First-principles data

We ran r2SCAN+U on ilmenite-type MnNiO$_{3}$ in R$\bar{3}$ (temp. 300 K) and found that its κ$_{L}$ along a is 26 W m⁻¹ K⁻¹, its b-direction phonon thermal conductivity k$_{ph}$ is 26 W m⁻¹ K⁻¹ and its phonon thermal conductivity parallel to c is 23 W m⁻¹ K⁻¹. We ran r2SCAN on SnGe4SiN8 in Pm (+3.6% shear strain between [100] and [010]) (remark: doubtful) and found that its hole effective mass (harmonic mean over directions) is 1.838 m0. We ran r2SCAN on Pd$_{12}$NiMg$_{3}$ in P4/mmm and found that its average volume of magnesium atoms by Bader partitioning is 5.3 Å³, its average volume of nickel atoms by Bader partitioning is 11.2 Å³ and its average volume of palladium atoms by Bader partitioning is 17.6 Å³. When an In-on-Cd substitution in ordered Mg$_{0.5}$Cd$_{0.5}$Te$_{0.75}$Se$_{0.25}$ in C2 is calculated with DD-RSH-CAM (remark: further charges may be stable), the (+/0) defect level above the top of the valence band is 2.44 eV, the donor ionization energy (+/0) is 0.44 eV, the acceptor ionization energy (0/−) is 2.54 eV and the (0/−) defect level below the bottom of the conduction band is 0.34 eV. We ran r2SCAN with HSE06 band edges on N on O's site in YAlTeO6 in P-31c (in the growth that favours it most) (remark: further charges may be stable) and found that its formation energy with the Fermi level at midgap is 4.27 eV. We ran r2SCAN+D3(BJ) on GaAl2N3 in Imm2 and found that its lowest q = 0 optical phonon frequency ν$_{opt}$ (minus sign if imaginary) is 220.6 cm^-1, its one-third of the trace of the high-frequency dielectric tensor is 4.609 and its mean long-wavelength refractive index is 2.147. In the lab, GaAl2N3 (alloy, P63mc) shows a refractive index of 2.176 (film, in the basal plane, prism coupling at 632.8 nm). We ran r2SCAN on the (010) face of lithium metatitanate in C2/c (film thickness 12.8 Å) and found that its surface ionisation energy is 6.6 eV. When a K-on-Ba substitution in MgSrBa$_{2}$O in P4/mmm (substitution level 1/12) is calculated with MS-PBEl (remark: doubtful: it includes the strain energy of another functional's geometry), the ΔE$_{sub}$ is 0.7 eV. When AlRuMnW in F$\bar{4}$3m is calculated with r2SCAN, the PDOS(E$_{F}$) of tungsten 5d orbitals per eV per atom of W is 0.15, the PDOS(E$_{F}$) of manganese 3d orbitals per eV per atom of Mn is 0.26, the PDOS(E$_{F}$) of ruthenium 4d orbitals per eV per atom of Ru is 0.11 and the PDOS(E$_{F}$) of aluminum 3p orbitals per eV per atom of Al is 0.025. We ran PBEsol on PbZrO3 in Ima2 and found that its lowest q = 0 optical phonon frequency ν$_{opt}$ (minus sign if imaginary) is 54.52 cm^-1. We ran HSE06 on HgZn$_{2}$Ge$_{3}$As$_{6}$ in C2 and found that its theoretical band-gap energy is 0.0 eV. We ran mBEEF on the (10$\bar{1}$0) face of OsScGe in P$\bar{6}$2m (film thickness 18.0 Å) (remark: doubtful: it includes the strain energy of another functional's geometry) and found that its E$_{surf}$ is 2.2 J m-2. When LaPdPt2Ga2 in P-3m1 is calculated with r2SCAN, the Re(ε) at 633 nm is -4.6 and the ε$_{2}$ at 633 nm is 17. When Hf$_{4}$RbS$_{8}$ in R$\bar{3}$m is calculated with r2SCAN+rVV10, the total magnetic moment per atom is 0.0 Bohr magnetons per atom. When MnCr$_{3}$Se$_{8}$ in R$\bar{3}$m (biaxially strained by -4.5% in the (0001) plane) is calculated with rev-vdW-DF2, the unit-cell parameter a is 6.612 angstrom, the lattice parameter c is 18.63 angstrom, the calculated density is 5.953 g/cc, the average distance from each atom to its closest neighbor is 2.448 angstrom, the distance from selenium to the closest atom in its first coordination shell is 2.444 angstrom and the maximum first-shell bond length around selenium is 2.459 angstrom. When ordered ThNBr$_{0.25}$Cl$_{0.75}$ in I4mm is calculated with LAK, the theoretical band-gap energy is 3.1 eV.